DFT results

When tetragonal Re$_2$Hf$_3$Li (space group P4/mmm) is calculated with r2SCAN, the shear modulus G is 56 GPa and the E is 139 GPa.
When tetragonal ScMg$_2$CBi (space group P4/mmm) is calculated with r2SCAN, the shear modulus G is 68.2 GPa, the E is 161 GPa, the Poisson's ratio is 0.18, the theoretical density is 5.71 g/cm^3, the B is 83.7 GPa and the universal anisotropy factor A$_U$ is 0.08.
When CuGa2Te4 (space group P-42m) is calculated with r²SCAN+rVV10, the shear modulus G is 17.2 GPa, the E is 45.2 GPa, the Poisson's ratio is 0.32, the theoretical density is 5.86 g/cm^3, the B is 41.2 GPa and the universal anisotropy factor A$_U$ is 0.71.
We ran r2SCAN on monoclinic LaCF (space group C2/m) and found that its shear modulus G is 41 GPa and its E is 108 GPa.
When tetragonal Sr$_4$GeP$_4$ (space group P4$_2$/nmc) is calculated with r²SCAN+rVV10, the shear modulus G is 31.6 GPa, the E is 78.7 GPa, the Poisson's ratio is 0.25, the theoretical density is 3.73 g/cm^3, the B is 51.9 GPa and the universal anisotropy factor A$_U$ is 0.17.
When cubic In$_8$SbAs$_7$ (space group F$\bar{4}$3m) is calculated with r²SCAN+rVV10, the shear modulus G is 27 GPa and the E is 71 GPa.
When cubic IrCo$_4$Hf (space group F$\bar{4}$3m) is calculated with r2SCAN, the shear modulus G is 84.2 GPa, the E is 224 GPa, the Poisson's ratio is 0.33, the theoretical density is 13.2 g/cm^3, the B is 221 GPa and the universal anisotropy factor A$_U$ is 0.00.
When triclinic Bi$_8$O$_{13}$ (space group P1) is calculated with r2SCAN, the shear modulus G is 34 GPa and the E is 83 GPa.
When tetragonal Sn$_3$AlIr$_4$Y$_2$ (space group P$\bar{4}$m2) is calculated with r2SCAN, the shear modulus G is 19.5 GPa, the E is 56.1 GPa, the Poisson's ratio is 0.44, the theoretical density is 10.9 g/cm^3 and the B is 146 GPa.
We ran r2SCAN on α2-AlTi$_3$ and found that its shear modulus G is 65 GPa and its E is 166 GPa. Experimentally, it has a shear modulus of 59 GPa and a Young's modulus of 145 GPa (polycrystal, 298 K, stoichiometric binary).
We ran r2SCAN on rhombohedral Nb$_2$ZrC$_2$ (space group R$\bar{3}$m) and found that its shear modulus G is 133 GPa and its E is 333 GPa.
We ran r²SCAN+U on triclinic Mn$_2$C$_3$O$_9$ (space group P1) and found that its shear modulus G is 17.9 GPa, its E is 45.5 GPa, its Poisson's ratio is 0.27, its theoretical density is 2.66 g/cm^3, its B is 28.5 GPa and its universal anisotropy factor A$_U$ is 1.5.
When Sc3Ru3Ga2B (space group P-62m) is calculated with r2SCAN, the shear modulus G is 78.9 GPa, the E is 202 GPa, the Poisson's ratio is 0.28, the theoretical density is 7.25 g/cm^3, the B is 152 GPa and the universal anisotropy factor A$_U$ is 0.06.
We ran r2SCAN on orthorhombic FeMn$_5$ (space group Cmmm) and found that its shear modulus G is 57 GPa and its E is 139 GPa.
When Ruddlesden-Popper Zr$_3$Ba$_4$S$_{10}$ (space group I4/mmm) is calculated with r²SCAN+rVV10, the shear modulus G is 36.2 GPa, the E is 92.7 GPa, the Poisson's ratio is 0.28, the theoretical density is 4.27 g/cm^3, the B is 69.8 GPa and the universal anisotropy factor A$_U$ is 0.55.
When tetragonal Ag$_4$CuCa$_5$ (space group P4/mmm) is calculated with r2SCAN, the shear modulus G is 16.3 GPa, the E is 43.1 GPa, the Poisson's ratio is 0.32, the theoretical density is 4.73 g/cm^3, the B is 40.8 GPa and the universal anisotropy factor A$_U$ is 0.14.
We ran r²SCAN+rVV10 on monoclinic K2TeBr6 (space group P21/c) and found that its shear modulus G is 5.7 GPa, its E is 15.1 GPa, its Poisson's ratio is 0.33, its theoretical density is 3.83 g/cm^3, its B is 14.7 GPa and its universal anisotropy factor A$_U$ is 1.1.
We ran r2SCAN on LaBe13 (space group Fm-3c) and found that its shear modulus G is 119 GPa, its E is 260 GPa, its Poisson's ratio is 0.10, its theoretical density is 3.02 g/cm^3, its B is 108 GPa and its universal anisotropy factor A$_U$ is 0.00. In experiments on it, the density is 2.98 g/cm³ (X-ray density).
We ran r2SCAN on CrVO4-type VPO4 (space group Cmcm) and found that its shear modulus G is 70 GPa and its E is 175 GPa.
When trigonal Zn$_2$CuTmO$_4$ (space group P$\bar{3}$m1) is calculated with r2SCAN, the shear modulus G is 42 GPa and the E is 115 GPa.
We ran r2SCAN on Ba2ZnGeSi2 (space group Fmmm) and found that its shear modulus G is 41.6 GPa and its E is 99.4 GPa.
When Hf3InN (space group Cmcm) is calculated with r2SCAN, the shear modulus G is 84.5 GPa, the E is 213 GPa, the Poisson's ratio is 0.26, the theoretical density is 12.5 g/cm^3, the B is 148 GPa and the universal anisotropy factor A$_U$ is 0.37.
When tetragonal Pd$_8$Co (space group I4/mmm) is calculated with r2SCAN, the shear modulus G is 65 GPa and the E is 174 GPa.
When orthorhombic Mg$_6$Ca$_6$Ba (space group Immm) is calculated with r2SCAN, the shear modulus G is 12.2 GPa, the E is 31.2 GPa, the Poisson's ratio is 0.28, the theoretical density is 1.95 g/cm^3, the B is 23.7 GPa and the universal anisotropy factor A$_U$ is 0.53.